r2SCAN predicts that hexagonal Lu in P63/mmc, hexagonal has a lowest zone-center optical phonon frequency (negative if imaginary) of 68.83 cm^-1, an ab-plane electron-phonon resistivity at 300 K of 72.81 μΩ-cm, a phonon-limited electrical resistivity ρc at 300 K of 31.37 μΩ-cm, an EPC constant λ of 0.655 and an electron mean free path at 300 K of 2.300 nm. Measurements on it find a resistivity of 76.6 μΩ cm (in the basal plane, 295 K, handbook value), a resistivity of 34.7 μΩ cm (along c, 295 K, handbook value) and an electron–phonon coupling constant of 0.31. derived from the RPA on formation and cohesion (on PBEsol's orbitals) predicts that cubic lithium copper germanide LiCu2Ge in Fm-3m, cubic has a RPA-calculated energy of formation per atom of lithium of -0.80 eV. r2SCAN predicts that TlCuFe2O4 in C2/m has a maximum local magnetic moment of 3.46 μB, a volume magnetization μ0M of 0.00 T and an energy of the lowest non-ferromagnetic order relative to the ferromagnetic state of -441 meV per magnetic atom. HSE06 predicts that rhombohedral Sr2CaTeO6 in R-3, rhombohedral has a computed VBM–CBM gap of 5.39 eV. Experiment gives Sr2CaTeO6 (monoclinic double perovskite, P21/c) a band gap of 3.75 eV (ceramic, UV-vis diffuse reflectance). LDA gives rock salt ZrN in Fm-3m, cubic a volume of 11.6 Å^3/atom. As measured, it has a volume of 11.99 Å³/atom (diffraction). r2SCAN predicts that triclinic lithium tungsten oxide Li4WO5 in P-1, triclinic has a volume of 8.8 Å^3/atom. PBEsol predicts that monoclinic intermetallic YbGa4 in C2/m, monoclinic has a f-electron excitation energy to the unoccupied bands in the Hubbard-I approximation of 0.9 eV. VASP (PBEsol with hybrid band edges) predicts that CuScO2 doped to 10^18.3 cm⁻³ with magnesium, grown at 600 °C in 10^−1.5 bar of hydrogen with anion and copper shares of 0.2 and 0.5 respectively, and subsequently annealed at 600 °C (remark: hydrogen from H2 or its compound with the anion, whichever gives it the lower chemical potential) has a log₁₀(p/cm⁻³) of 17.48, a compensating charge density (log10 of the value in cm⁻³) of 16.86 and a thermodynamic supersaturation of -0.254 eV. PET-MAD-S 1.6 (machine-learned potential) gives wurtzite ZnO ((0001)-plane biaxial strain: +2.4%) a volume of 12.1 Å^3/atom. Measurements on unstrained ZnO (P63mc) find a volume of 11.80 Å³/atom (diffraction). DD-r²SCANH with spin-orbit coupling predicts that tetragonal hafnium titanium oxide Hf3TiO8 in I-42m, tetragonal has a computed VBM–CBM gap of 5.81 eV. r2SCAN predicts that orthorhombic intermetallic CaPb3Sn in Cmmm, orthorhombic has an E_f of -0.28 eV per atom. r2SCAN gives Rb2SbCl2F3 in Cmc21 (remark: with a line 83% as strong at 220 cm⁻¹) a dominant Raman peak position (120–400 cm⁻¹ window) of 187 cm^-1. r²SCAN+rVV10 gives trigonal calcium cadmium sulfide CaCd2S3 in P-3m1, trigonal a computed minimum vertical gap between the valence and conduction bands of 2.23 eV. r2SCAN predicts that 2H-AlN ((0001)-plane biaxial strain: -1%) has a mh* (harmonic average over directions) of 0.697 mₑ, an elastic strain energy of 3.469 meV/atom and a mean in-plane stress σ∥ (positive = tensile) of -5.149 GPa. PET-OMAD-S (machine-learned potential) predicts that orthorhombic lanthanum tantalum oxide LaTaO4 in Cmc21, orthorhombic has a volume of 14.1 Å^3/atom. As measured, it has a volume of 13.70 Å³/atom (diffraction). r2SCAN gives orthorhombic magnesium titanium nickel hydride MgTiNi2H6 in Amm2, orthorhombic (remark: the magnetic order is undecided) a total magnetic moment per atom of 0.07 Bohr magnetons per atom. r2SCAN gives tetragonal magnesium aluminum telluride MgAl2Te4 in I-42m, tetragonal an electronic part of the relative permittivity at the r²SCAN level of 6.39. HSE06 gives triclinic BiOF in P1, triclinic a volume of 20.7 Å^3/atom. As measured, BiOF (P4/nmm) has a volume of 14.57 Å³/atom (diffraction). optB88-vdW gives a 2D sheet of trigonal ZrAsBr in P3m1, trigonal (1 monolayer) a cleavage energy of 0.36 J/m^2. HSE06 gives LiBO2 in P21/c a computed VBM–CBM gap of 7.13 eV. In the lab, LiBO2 (P21/c) shows an optical gap of 7.56 eV (vacuum-UV transmission cutoff). r2SCAN predicts that rhombohedral silver tantalum oxide AgTaO3 in R-3c, rhombohedral has a theoretical density of 9.23 g/cm3, an energy relative to competing phases of -1 meV/atom and a cohesive energy per atom of 6.07 eV per atom. In the lab, AgTaO3 (perovskite type) shows a density of 9.244 g/cm³ (X-ray cell volume). r²SCAN+rVV10 predicts that monoclinic CsNaSb2S4 in P2/c, monoclinic has a theoretical density of 3.74 g/cm3 and a cohesive energy per atom of 3.30 eV per atom. LDA gives orthorhombic cesium zirconium telluride CsZr2Te6 in Immm, orthorhombic a theoretical density of 6.37 g/cm3 and a DOS(EF) of 0.20 per eV per atom. r2SCAN gives NaY2CuSe4 in R3m a total magnetic moment per atom of 0.00 Bohr magnetons per atom.